At the r²SCAN level, ScMoOs2B2 (P-62m, no. 189) shows a density ρ of 12.43 g/cc, an E_hull (compound itself excluded from the hull) of -56 meV atom⁻¹, a cohesion energy of 6.96 eV/atom and a total DOS at the Fermi energy of 0.26 per eV per atom. At the PET-OMat-S (machine-learned potential) level, nickeline (nickel arsenide) (P6_3/mmc, no. 194) ((11-20) biaxial strain, ε∥ = +2%, ε⊥ = 0) shows a strain energy per atom of 9.510 meV atom⁻¹ and a ⟨σ∥⟩ (tension positive) of 4.991 GPa. According to r2SCAN+D4, bismuth triiodide (C2/m, no. 12) has a magnetic moment of 0.00 μ_B/atom. According to r²SCAN, KSbBr2F4 (P4_2/m, no. 84) has a ΔEf of -2.12 eV/atom. At the r2SCAN (on a learned potential's structures, which DFT didn't relax again where its forces were small, with any size correction from that potential's own relaxations) level, tetragonal γ-lithium aluminate (ion: Li, by: interstitial, directions: 1) shows an interstitial Li migration barrier along the lowest-energy path of 0.30 eV. According to r²SCAN, HfBi (Cmcm, no. 63) has a density ρ of 13.06 g/cc, an E_hull (compound itself excluded from the hull) of -10 meV atom⁻¹, a cohesion energy of 4.57 eV/atom and a total DOS at the Fermi energy of 0.49 per eV per atom. At the HSE06 level, NaMgBi (P4/nmm, no. 129) shows a calculated direct band gap of 0.69 eV. At the r²SCAN level, TiIr2Zn (Fm-3m, no. 225) shows a magnetic moment of 0.00 μ_B/atom. At the r²SCAN level, TaVN2 (P-6m2) shows a frequency of the lowest Γ-point optical mode (negative values denote imaginary frequencies) of 223.6 cm^-1. According to PET-OMAD-S (machine-learned potential), B2 MgTl (Pm-3m) has an atomic volume of 23.5 Å^3/atom. In experiments on MgTl (Pm-3m), the volume is 23.88 Å³/atom (diffraction). At the r²SCAN level, AgInSn2S6 (I41/amd) shows a magnetic moment of 0.00 μ_B/atom. At the PBE level, GaB2P3 (P3m1, no. 156) shows a G_VRH of 83.53 GPa, a polycrystalline Young's modulus (Hill) of 201.9 GPa, an elastic stiffness coefficient c11 of 215.2 GPa, an elastic stiffness coefficient c12 of 47.85 GPa, an elastic stiffness coefficient c13 of 55.86 GPa and an elastic stiffness coefficient c33 of 304.0 GPa.